With r2SCAN+rVV10, we obtain for monoclinic C₂H₁₂Cl₆N₆Sn [C2/c, No. 15] an average volume of tin atoms by Bader partitioning of 12.4 Å^3, an average volume of carbon atoms by Bader partitioning of 4.4 Å^3, an average volume of nitrogen atoms by Bader partitioning of 16.4 Å^3, an average volume of hydrogen atoms by Bader partitioning of 3.1 Å^3 and an average volume of chlorine atoms by Bader partitioning of 30.7 Å^3.
With DFT-r2SCAN, we obtain for Ge2SiC [P-4m2] (+0.75% uniaxial strain along [110]) a density of states within about 0.2 eV of the Fermi energy of 0.039 states/eV per atom, a total energy per atom referenced to zero strain of 0.457 meV atom⁻¹ and an axial stress under uniaxial loading (tensile positive) of 1.219 GPa.
With r2SCAN+rVV10 shifted to the HSE06 gap, we obtain for orthorhombic BaYAgTe₃ [Cmcm, No. 63] a calculated absorption threshold measured from the band-gap energy of 0.42 eV, a direct optical absorption onset E_onset at 10 μm⁻¹ of 2.93 eV, an α_dir(589 nm) of 1.4 per μm and a theoretical maximum power conversion efficiency of a 0.5 μm thick solar cell from direct absorption of 17.1 %.
With DFT (LDA), we obtain for rhombohedral PtNi₂Ge₄ [R3̄m, No. 166] a density of states within about 0.2 eV of the Fermi energy of 0.347 states/eV per atom.
Calculations on PrEuTe2 [R-3m] with r2SCAN+rVV10 (remark: 4f moments left out; the magnetic order is undecided) yield a magnetic moment per atom of 1.7 μB per atom.
With DFT-r2SCAN, we obtain for tetragonal Ba₂Rh₃PtSn₄ [P4̄m2, No. 115] a real part of the dielectric constant at a wavelength of 633 nm of -5.4 and an ε_2 at 633 nm of 12.
With r2SCAN+rVV10, we obtain for amorphous Sn₀.₆₅Zn₀.₁₉In₀.₁₆O₁.₇₃ (remark: a learned potential made the glass) a density (d) of 6.458 g/cc, a Young's modulus E of 113.068 GPa, an average number of nearest neighbors per cation of 5.577, a bond length (mean) of 2.073 angstrom and a formation energy of -1.730 eV/atom.
With DFT-PBEsol, we obtain for rhombohedral SrCa₂In₄O₉ [R32, No. 155] an E_f of -2.1 eV/atom.
Calculations on L12 FePt3 [Pm-3m] with TPSS (remark: not the ground state) yield a density of states within about 0.2 eV of the Fermi energy of 1.022 states/eV per atom, an avg. Fermi velocity v_F of 3.413 10⁵ m/s, an electron spin polarization in an energy window around E_F of -35.67 % and a largest local spin magnetic moment μ_spin of 3.267 μB. Experimentally, it has an ordered moment of 3.3 μB (for Fe, neutron diffraction).
Calculations on tetragonal TiCoPt₆ [P4/mmm, No. 123] with r2SCAN with spin–orbit coupling yield a Ti orbital moment for magnetization along the c axis of 0.009 μB, a Co orbital moment for magnetization along the c axis of 0.074 μB, a titanium orbital moment m_orb for S ∥ a of 0.007 μB and a cobalt orbital moment m_orb for S ∥ a of 0.084 μB.
Calculations on tetragonal HfPdPtAu [I4̄m2, No. 119] with PBEsol with spin–orbit coupling yield a ħω_p of 4.6 eV, a root mean square electron velocity on the Fermi surface of 0.67 ×10⁶ m/s, a density of states at the Fermi level for both spins of 0.29 per eV per atom, a λ_ep of 0.16, an electron–phonon transport coupling constant λ_tr of 0.17 and a phonon energy at which the cumulative transport electron-phonon coupling reaches half its total of 14 meV.
Calculations on rhombohedral MgHfP₂ [R3̄m, No. 166] with DFT-HSE06 yield a calculated energy gap including spin-orbit interaction of 0.00 eV.
With r2SCAN+rVV10, we obtain for monoclinic C₅H₈AgBrN₂ [C2/m, No. 12] an electron effective mass m* of 2.40 m_e.
Calculations on monoclinic W₂Rh₄Pt₃ [C2/m, No. 12] with DFT-r2SCAN yield a plasma frequency of 4.28 eV, an RMS Fermi velocity of 3.38 ×10⁵ m/s, a resistivity–mean free path product (ρλ) of 10.1 ×10⁻¹⁶ Ω m², a ħω_p,min of 3.16 eV, a maximum plasma frequency of 5.09 eV and a ρλ along the most favorable axis of 7.39 ×10⁻¹⁶ Ω m².
Calculations on rhombohedral Mn₂ScInO₆ [R3, No. 146] (at 600 K) with r2SCAN+U yield a frequency at 50% cumulative lattice thermal conductivity of 70 cm⁻¹ and a frequency at 90% cumulative lattice thermal conductivity of 184 cm⁻¹.
Calculations on orthorhombic Ca₃Mn₂O₅ [Immm, No. 71] with r2SCAN+rVV10 yield a density of states within about 0.4 eV of the Fermi energy of 0.128 states/eV per atom, an electron spin polarization in an energy window around E_F of 1.77 % and a largest local spin magnetic moment μ_spin of 3.072 μB.
With DFT-r2SCAN, we obtain for CsCl-type PrHg a density of electronic states at ε_F of 1.01 per eV per atom.
Calculations on GdNi2Cd [Pmma] with DFT-r2SCAN yield an elastic shear modulus of 42 GPa and an elastic modulus of 109 GPa.
Calculations on Pt2Sn [I4/mmm] with DFT-r2SCAN yield an E_f of -0.4 eV/atom.
Calculations on tetragonal PuHI [P4/nmm, No. 129] with r2SCAN+rVV10 yield a mean atomic volume of 22 Å3/atom.
With r2SCAN+rVV10, we obtain for tetragonal AuInSe₂ [I4̄2m, No. 121] a highest phonon frequency ω_max of 246 cm⁻¹, a highest longitudinal-optic mode frequency at the Brillouin zone centre of 239 cm⁻¹, a mean vibrational frequency of 124 cm⁻¹, a Debye temperature θ_D from the average phonon frequency of 239 K, a maximum phonon gap of 54 cm⁻¹ and an E_ZPE of 23.1 meV atom⁻¹.
With DFT-r2SCAN, we obtain for trigonal Li₂PuN₂ [P3̄m1, No. 164] a Pu magnetic moment of 3.72 μB and a N magnetic moment of -0.15 μB.
With DFT-PBEsol, we obtain for tetragonal Ca₂Au₄GaGe₃ [P4̄m2, No. 115] (-0.5% uniaxial strain along [001]) a density of states within about 0.2 eV of the Fermi energy of 0.408 states/eV per atom, a total energy per atom referenced to zero strain of 0.176 meV atom⁻¹ and an axial stress under uniaxial loading (tensile positive) of -0.419 GPa.
With r2SCAN with spin–orbit coupling, we obtain for holes in Na2MgB4N4H20 [I41/a] (remark: The holes are so heavy that they may hop rather than move in bands, which the calculation assumes) a thermopower at 600 K for a doping level of 1e+18 cm⁻³ of 815 uV/K, a thermopower at 600 K for a doping level of 1e+19 cm⁻³ of 616 uV/K, a thermopower at 600 K for a doping level of 1e+20 cm⁻³ of 418 uV/K and a thermopower at 600 K for a doping level of 1e+21 cm⁻³ of 218 uV/K.
Calculations on tetragonal AgCu₂Al [P4/mmm, No. 123] with PET-OMAD-S (machine-learned potential) yield a lowest optical phonon frequency at Γ (imaginary shown as negative) of 97.53 cm⁻¹.
With DFT-HSE06, we obtain for In on Se's site in In2Se3 [Imm2] (site 2a at 0 0 0.28) a charge-state transition level (1+/0) referenced to the VBM of 1.12 eV and a charge-state transition level (1+/0) under the CBM of 0.01 eV.
With DFT-r2SCAN, we obtain for hexagonal Y₃MnGaS₇ [P6₃, No. 173] a m*_DOS (electrons) of 2.9 m_e, an electron effective density of states (Nc) at 300 K of 1.2e+20 cm⁻³, an energy distance to the next-lowest conduction band with the same spin orientation of 0.01 eV, a hole mass of 2.6 m_e, a m_h* (DOS) of 4.0 m_e and an effective valence band density of states (300 K) of 2e+20 cm⁻³.
Calculations on rhombohedral LiScSe₂ [R3̄m, No. 166] with DFT-r2SCAN yield a Li-projected ⟨ω_ph⟩ of 201 cm⁻¹, a Sc-projected ⟨ω_ph⟩ of 197 cm⁻¹ and a Se-projected ⟨ω_ph⟩ of 137 cm⁻¹.
Calculations on HfZr4Se10 [P-3m1] (+2% uniaxial strain along [11-20]) with r2SCAN+rVV10 yield a lowest optical phonon frequency at Γ (imaginary shown as negative) of 13.38 cm⁻¹.
Calculations on cubic TiSnF₆ [Fm3̄m, No. 225] with r2SCAN with spin–orbit coupling yield a valence-band spin splitting of 0.00 meV, a valence-band spin-splitting constant of 0.00 eV Å, a conduction band spin-splitting energy of 0.00 meV and a spin-splitting coefficient α for conduction electrons of 0.00 eV Å.
Calculations on orthorhombic KNa₂AuSe₂ [Pnnm, No. 58] with DFT-r2SCAN yield a lowest optical phonon frequency at Γ (imaginary shown as negative) of 37.35 cm⁻¹, an orientationally averaged electronic relative permittivity ε_r,∞ of 4.259 and a long-wavelength refractive index n_∞ averaged over polarisation directions of 2.064.
With TASK, we obtain for InGa4AlP6 [P3m1] a directional harmonic mean hole mass ⟨1/m_h*⟩⁻¹ of 0.393 m_e.